Computed values

211 MAX phase AlZr<sub>2</sub>C, neutral missing Al atom, 32-site supercell, all Δμ = 0 relative to the elemental phases
functional: DFT-PBEsol
defect formation energy: 2.58 eV

monoclinic AlAgSb<sub>4</sub>O<sub>12</sub> (P2/m, No. 10), sheared by +6.75% between the [100] and [010] axes
functional: DFT-PBEsol
density of states within about 0.4 eV of the Fermi level: 0.068 states/eV per atom
energy relative to the unstrained cell: 6.460 meV/atom
shear stress: 2.577 GPa

LiC (Immm)
functional: DFT-PBEsol
longest distance from C to its first shell of neighbours: 1.259 Å

Hg2O (P-1), temperature: 600, doping: 20
functional: a relaxation time of 10 fs in r2SCAN with spin-orbit coupling
peak power factor with electrons at 600 K for 10 fs: 11.8 μW/(cm K²)
peak power factor with holes at 600 K for 10 fs: 76.9 μW/(cm K²)

Na2NiRhO6 (C2/c)
functional: r2SCAN+U
density: 4.26 g/cm³

orthorhombic B19 nickel titanium, spin polarization neglected
functional: DFT (r2SCAN)
density: 6.62 g/cm³
cohesive energy: 5.04 eV/atom
states at Fermi level: 0.80 per eV per atom
experimental value: TiNi (austenite, Pm-3m): density 6.45 g/cm³ (typical value for wire)

antifluorite lithium sulphide (Fm-3m, No. 225)
functional: PET-OMAD-S (machine-learned potential)
volume: 15.0 Å³/atom
experimental value: volume 15.62 Å³/atom (diffraction)

rhombohedral Ba<sub>2</sub>PI (R-3m, No. 166)
functional: GLLB-SC
computed smallest direct gap: 2.799 eV